compound  symmetry  system  method  remark  calculated energy band gap [eV]  observed
Ti5ZnN6  C2/m, No. 12  -  r2SCAN  -  0.00  -
Al6Ag6WMoTi2  Fmmm, No. 69  uniaxial strain ∥ [010]: -1.2%  r2SCAN  -  0.00  -
Mo2SSe3  P-1  -  rev-vdW-DF2  -  0.00  -
MnGe2Se4  R-3m, No. 166  -  HSE06  -  0.00  -
Sr5BaSi2O10  Fmm2, No. 42  (001) plane strained biaxially by -3.6%, remaining dimensions unchanged  SCAN  -  4.29  -
Sc3P2  Pnma, No. 62  -  r2SCAN  -  0.00  -
Tl2LaBr5  Pnma  -  HSE06  -  3.79  -
Ga5As4Sb  I-4m2, No. 119  lattice fixed to that of In5As4Sb  r2SCAN  -  0.00  -
CaIrO3  Cmcm  -  r2SCAN  -  0.00  band gap 0.34 eV (post-perovskite, resistivity)
TaSn2Se4Te2  C2/m, No. 12  +0.5% biaxial strain parallel to (001)  HSE06+D3(BJ)  -  0.00  -
Ca2InBiN  P4/mmm  -  r2SCAN  -  0.00  -
CdBeO2  P-4m2, No. 115  -  M06-SX  -  2.75  -
CoPb  C2/m  -  HSE06  -  0.00  -
AuAg2Br6  P-1, No. 2  -  HSE06  -  1.34  -
HgCu2GeSeS2Te  Cm, No. 8  lattice fixed to that of Cu2HgSiSeS2Te  HSE06  -  0.81  -
sulvanite-type VCu3Se4  -  -  HSE06  -  1.72  -
MnPS  P2_1/c, No. 14  -  HSE06  -  0.72  -
Na3B3Te2O12  Ia-3d, No. 230  -  r2SCAN  -  3.35  -
UNi5  F-43m  +4.5% biaxial strain in the (111) plane, other dimensions held  r2SCAN  -  0.00  -
Ag3In2Sr  P6/mmm, No. 191  -  WC  -  0.00  -
ZnCuIrSr  R3m, No. 160  uniaxial strain ∥ [1-100]: -0.5%  r2SCAN+SOC  -  0.00  -
Al3InSb3As  P3m1, No. 156  -  r2SCAN  doubtful: the gap is so narrow that the bands may be crossed or inverted  0.13  -
Nb3Se  Pm-3n, No. 223  -  HSE06  -  0.00  -
Cs2CO3  P6_3/mmc, No. 194  -  HSE06  -  4.89  -
K2MoAs2O9  P21/c  -  HSE06  -  4.31  -
SrLiB3S6  Cc, No. 9  -  HSE06  -  3.92  -
Nb4S3Se5  P3m1  +1.2% uniaxial strain along [1-100]  HISS  -  0.00  -
ferroelectric LiTaO3  R3c  -  HSE06, corrected for spin-orbit coupling  -  5.31  band gap 4.7 eV
GaInPSb  Pmm2, No. 25  uniaxial strain ∥ [100]: -1.5%  PBEsol  -  0.00  -
IrSr2N2  I4/mmm, No. 139  -  HSE06  -  0.00  -
TeSe3O  P1, No. 1  uniaxial strain ∥ [010]: +3%  B3PW91  -  2.19  -
hexagonal Bi2Ge2Te5  -  -  rev-vdW-DF2  without spin-orbit coupling  0.53  -